Computed values

## C4H6N2O [Fdd2]
HSE06 results
theoretical electronic band gap: 5.1 eV

## monoclinic Na$_3$La$_2$YSe$_6$ [C2/m]
HSE06 results
theoretical electronic band gap: 2.8 eV

## rhombohedral CaBi$_2$SnO$_6$ [R3]
WC results
theoretical electronic band gap: 3.0 eV

## monoclinic CuP$_2$ [P2$_1$/c]
DD-r2SCANH with spin-orbit coupling results
theoretical electronic band gap: 1.4 eV
experiment: band gap = 1.55 eV (optical absorption edge at room temperature)

## tetragonal Rb$_2$MnBr$_4$ [I4/mmm]
GGA-PBEsol results
remark: not the ground state
theoretical electronic band gap: 0.7 eV

## orthorhombic In$_6$Br$_5$Cl [Immm]
HSE06 results
theoretical electronic band gap: 1.4 eV

## rhombohedral Li$_2$HfWO$_6$ [R3]
HSE06 results
theoretical electronic band gap: 4.7 eV

## orthorhombic ZrSi$_3$O$_8$ [Cmmm]
QSGW results
theoretical electronic band gap: 6.4 eV